Simulation summary

Crystal  Space group  Case  Functional  Remark  Mean atomic volume [A^3/atom]  experiment
rhombohedral FeSb<sub>3</sub>P<sub>6</sub>O<sub>24</sub>  R3  -  r2SCAN+U  -  13.1  -
rhombohedral InGeSb<sub>2</sub>  R-3m  -  r2SCAN  -  26.1  -
beta-niobium subcarbide  -  -  r2SCAN  -  14.0  -
Sr3P3N7  P2/c  -  r2SCAN  -  13.5  -
Ti2WMoC4  C2/m  -  HSE06  -  10.0  -
Nb2PtNi  I4/mmm  -  LDA  -  14.6  -
magnetite (ferrosoferric oxide)  -  at p = 15 GPa  HSE06  -  10.1  Fe3O4 (Fd-3m) at ambient pressure: volume = 10.49 Å³/atom (diffraction)
tetragonal Rh<sub>6</sub>Ti<sub>3</sub>HfY<sub>2</sub>  I4mm  -  r2SCAN  -  16.9  -
orthorhombic SnCu<sub>2</sub>MgTe<sub>4</sub>  Amm2  -  r2SCAN  -  30.0  -
monoclinic CdAg<sub>2</sub>SiS<sub>3</sub>Te  Cm  -  r2SCAN  -  24.2  -
rhombohedral NbZr<sub>4</sub>N<sub>5</sub>  R-3m  -  r2SCAN  -  11.8  -
trigonal Ta<sub>2</sub>CaSr<sub>3</sub>O<sub>9</sub>  P-3m1  -  r2SCAN+D3(BJ)  -  13.9  -
α-FeP4  P21/c  -  r2SCAN  -  14.4  FeP4 (C2221): volume = 14.13 Å³/atom (diffraction)
MgMnSe2  P4/mmm  3 + 3 superlattice  r2SCAN  not the ground state  20.4  -
orthorhombic BiGaSc<sub>4</sub>O  Cmcm  -  r2SCAN  -  19.8  -
tetragonal Ti<sub>2</sub>Hf<sub>2</sub>AsSb  I4mm  -  PBEsol  -  18.2  -